r2SCAN + spin-orbit coupling gives WNb2Ba4O12 (space group R3m) a spin-splitting energy ΔE (VB) of 0.00 meV and an energy separation of the spin-split conduction bands of 0.00 meV. r2SCAN gives Cu3Si (space group Pm-3m) a one-dimensional r.m.s. amplitude of vibration of copper atoms at 298 K of 0.083 Å and a one-dimensional r.m.s. amplitude of vibration of silicon atoms at 298 K of 0.078 Å. HSE06 gives 2H-CrS2 (space group P63/mmc) a calculated band gap E_g of 1.01 eV. r2SCAN with HSE06 band edges predicts that K vacancy in KGeO(PO4) (space group Pna21) (site 4a at 0.11 0.19 0) (remark: further charges may be stable) has a (0/−) acceptor level above the valence band of 1.80 eV and a (0/−) acceptor level below the conduction band of 3.84 eV. r2SCAN predicts that Al8Cr4Er (space group I4/mmm) has a (ρλ)_max (worst transport axis) of 62.4 ×10⁻¹⁶ Ω m². LDA gives Al6AsSb5 (space group Pmm2) an enthalpy of formation of -0.21 eV/atom. r2SCAN+rVV10 gives HgAcCsTe3 (space group Cmcm) a Cs-site V_zz of -0.62 ×10²¹ V/m², a η of the EFG at Cs of 0.40, a Cs quadrupolar coupling constant C_Q (absolute value) of 0.052 MHz, a maximum cesium nuclear quadrupole resonance (NQR) frequency of 0.011 MHz and an Ac-site V_zz of 6.65 ×10²¹ V/m². PBEsol+DMFT predicts that PdMn2V3 (space group P4/mmm) has a largest paramagnetic-state d-shell local moment at long times of 0.256 Bohr magnetons, a maximum equal-time d-shell moment of 1.927 Bohr magnetons and a quasiparticle mass renormalization of 1.304. r2SCAN predicts that Fe2Mn13 (space group P-1) has an enthalpy of formation of 0.04 eV/atom. r2SCAN with the coupling to phonons gives Ca3Sn5 (space group Cmcm) an electronic heat capacity coefficient γ_el (r2SCAN functional) of 10.41 mJ/(mol K²). r2SCAN gives PtCaGeSi2 (space group I4mm) an imaginary dielectric function ε_2 (interband only) at 0.5 eV of 36, an imaginary dielectric function ε_2 (interband only) at 0.75 eV of 62, an imaginary dielectric function ε_2 (interband only) at 1 eV of 41, an imaginary dielectric function ε_2 (interband only) at 1.25 eV of 35, an imaginary dielectric function ε_2 (interband only) at 1.5 eV of 20 and an imaginary dielectric function ε_2 (interband only) at 2 eV of 13. r2SCAN gives In2Au2Y (space group Pmmn) an absorption cross section per unit volume of a small sphere in water from 400 to 700 nm of 17 μm²/μm³ and an absorption cross section per unit volume of a small sphere in water from 700 to 1350 nm of 4.0 μm²/μm³. r2SCAN+rVV10 gives SiC (110) [F-43m] on a rhombohedral Ba2BiSbO6 (10-14) substrate an ideal work of separation of 2.01 J/m2, a smallest cross-interface atomic separation of 1.64 Å and a dipole-induced potential shift at the interface of 0.952 eV. r2SCAN+rVV10 shifted to the HSE06 gap predicts that C12H10CdN6O3 (space group P-1) has a direct absorption edge (α = 1 μm⁻¹) of 4.12 eV, a calculated absorption onset relative to the band gap of 0.09 eV, a direct absorption edge (α = 10 μm⁻¹) of 4.12 eV, an α at 589 nm (direct transitions only) of 0.00 per μm and an ideal solar cell efficiency for a 0.5 μm thick absorber with direct absorption only of 0.0 %. r2SCAN predicts that Mg8Sr3Na (space group R3m) has an imaginary dielectric function ε_2 (interband only) at 3 eV of 5.1 and an imaginary dielectric function ε_2 (interband only) at 5 eV of 1.7. r2SCAN+rVV10 predicts that MnBi3Se6 (space group R3) has a bulk modulus B of 54 GPa. r2SCAN predicts that Fe8MnSc3 (space group R3m) has an average QTAIM atomic volume of Sc of 10.9 Å3, an average QTAIM atomic volume of Mn of 14.6 Å3 and an average QTAIM atomic volume of Fe of 15.5 Å3. r2SCAN predicts that La4Tl2O4Te3 (space group I4/mmm) has a magnetic moment of 0.00 μB/atom. HSE06 + spin-orbit coupling gives p-type transport in Cs2SnI6 (cesium tin(IV) iodide) (space group Fm-3m) a Seebeck coefficient α for a doping density of 1e+18/cm³ at 300 K of 529 uV/K, a Seebeck coefficient α for a doping density of 1e+19/cm³ at 300 K of 333 uV/K, a Seebeck coefficient α for a doping density of 1e+20/cm³ at 300 K of 155 uV/K and a Seebeck coefficient α for a doping density of 1e+21/cm³ at 300 K of 67 uV/K. r2SCAN predicts that NiInSn (space group F-43m) (remark: metallic, and in good metals electrons carry most of the heat) has an electronic thermal conductivity from the Wiedemann–Franz law at 300 K of 120 W/(m·K), a K/μ of 2.09, a v_l of 4.37 km/s, a transverse wave speed c_T of 2.36 km/s, an average speed of sound of 2.63 km/s, a Debye temperature (Θ_D) of 291 K and a minimum lattice thermal conductivity κ_min of 0.70 W/(m·K). HSE06 gives Cl on S's site in Sb2AsS2 (space group C2/m) (site 4i at 0.2 0 0.74) (remark: further charges may be stable) a (+/0) donor level above the valence band of 0.64 eV and a (+/0) donor level below the conduction band of 0.00 eV. r2SCAN predicts that Au3Ti4Hf2C3 (space group C2/c) has a (ρλ)_max (worst transport axis) of 44.0 ×10⁻¹⁶ Ω m². r2SCAN predicts that ZnAg2Ba (space group R3m) has a Zn quadrupolar coupling constant C_Q (absolute value) of 21.1 MHz and a maximum zinc nuclear quadrupole resonance (NQR) frequency of 6.32 MHz. r2SCAN+rVV10 gives GaInSe3 (space group P21/m) a hole DOS effective mass of 2.6 m_0, an effective valence band density of states (300 K) of 1e+20 cm⁻³ and a valence-band separation E_v1 − E_v2 of 0.04 eV. r2SCAN+rVV10 with HSE06 band edges gives a cubic NiAl (110)/tetragonal BaO2 (001) stack (remark: this method failed a lab check: a barrier's change between two metals on one substrate) an n-type SBH of 2.91 eV and a p-type SBH of 0.95 eV. r2SCAN+rVV10 gives C5H9N3S (space group P-1) a conduction-band effective mass at 19° from [01−1] of 1.0 m_0, a conduction-band effective mass at 11° from [011] of 4.8 m_0 and an effective electron mass at 4° to the a* axis of 36 m_0. PBEsol gives MgSnPAs (space group Cc) a hole effective mass (harmonic mean over directions) of 0.189 m_0, an arithmetic mean of the Voigt and Reuss shear moduli of 23.54 GPa, a polycrystalline Young's modulus (Hill) of 61.87 GPa, a Poisson's ratio (Voigt–Reuss–Hill average) of 0.314, a polycrystalline longitudinal elastic wave velocity v_l of 4.685 km/s and a S-wave velocity of the polycrystalline material of 2.440 km/s. r2SCAN gives CoVTi2 (space group Fm-3m) an imaginary dielectric function ε_2 (interband only) at 0.5 eV of 40, an imaginary dielectric function ε_2 (interband only) at 0.75 eV of 19, an imaginary dielectric function ε_2 (interband only) at 1 eV of 19, an imaginary dielectric function ε_2 (interband only) at 1.25 eV of 22, an imaginary dielectric function ε_2 (interband only) at 1.5 eV of 20 and an imaginary dielectric function ε_2 (interband only) at 2 eV of 26. r2SCAN gives WC-type hafnium monosulfide (space group P-6m2) a density of states within about 0.4 eV of the Fermi energy of 0.100 states/eV per atom and a Γ-point frequency of the computational cell's topmost phonon branch of 351.4 1/cm. PBEsol predicts that a Fe-on-Ge substitution (FeGe) (site 1 of 2) in YGe2NbO8 (space group I-4m2) (substitution level 1/6) (remark: doubtful) has a total magnetic moment per cell of 4 Bohr magnetons. When Al0.5In0.5P (alloy, F-43m) is measured, the smallest direct gap is 2.69 eV (film, 5 K). BLYP predicts that AlInP2 (space group P-4m2) has a calculated band gap E_g of 1.13 eV. r2SCAN predicts that SrMoSe3 (space group Pm-3m) has a density of states within about 0.2 eV of the Fermi energy of 0.682 states/eV per atom.